orthorhombic Ba2Ir2Cd (Immm, no. 71) was studied in DFT-r2SCAN, where its mass density equals 9.71 g cm⁻³, its cohesive energy (E_coh) equals 4.09 eV atom⁻¹ and its DOS at the Fermi level equals 0.62 per eV per atom.

In the lab, SnSe2 (P-3m1) shows a band gap of 1.31 eV (indirect absorption edge at 5-300 K). 1T-SnSe2 (P-3m1) was studied in DFT (LDA), where its calculated electronic band gap equals 0.23 eV.

Within DFT-PBEsol, cubic InB3N4 (P-43m, no. 215) (remark: doubtful) is found to have a reciprocal of the direction-averaged inverse hole effective mass of 1.042 m₀.

La5Tl2PbN (I4/mcm) was studied in DFT-PBE, where its net magnetic moment μ equals 0.00 μB/atom.

monoclinic lithium orthotantalate (C2/m, no. 12) was studied in DFT-r2SCAN, where its mass density equals 6.00 g cm⁻³, its energy relative to competing phases equals -29 meV per atom and its cohesive energy (E_coh) equals 5.72 eV atom⁻¹.

Within DFT-r2SCAN, the (100) surface of WMoSi4 (Cmmm) (9.0 Å film) is found to have a DOS within ~0.2 eV of E_F of 0.388 states/eV per atom.

Within DFT-r2SCAN, B2 CoGa (in the unit cell of CoAl) is found to have a net magnetic moment μ of 0.18 μB/atom.

hexagonal ordered Rb0.5K0.5Se (P-62m, no. 189) was studied in r2SCAN+rVV10, where its mean atomic volume equals 36.1 A^3/atom.

Within DFT-r2SCAN, tetragonal MnTcO4 (I4_1md, no. 109) is found to have a largest local moment of 2.47 μB, a volume magnetization μ_0M of 0.00 T, an abs(P(E_F)) of 0.0 % and an energetic preference for ferromagnetism over the lowest-lying alternative ordering of -104 meV per magnetic atom.

Within DFT-r2SCAN, CsYMgF6 (Imma) is found to have a calculated electronic band gap of 6.87 eV.

cubic dimanganese trioxide (Im-3, no. 204) (double counting: following, kelvin: 600) was studied in PBEsol+DMFT at 600 K, where its magnetic-ion contribution to the states at the poorer edge of the DMFT gap (0 if there is no gap or a wide band sets it) equals 0.0 % and its average long-lived magnetic moment of the Mn atoms from DMFT equals 3.9 μB.

rhombohedral Li2Sr6SbAsO12 (R-3, no. 148) was studied in DFT-r2SCAN, where its mean atomic volume equals 13.6 A^3/atom.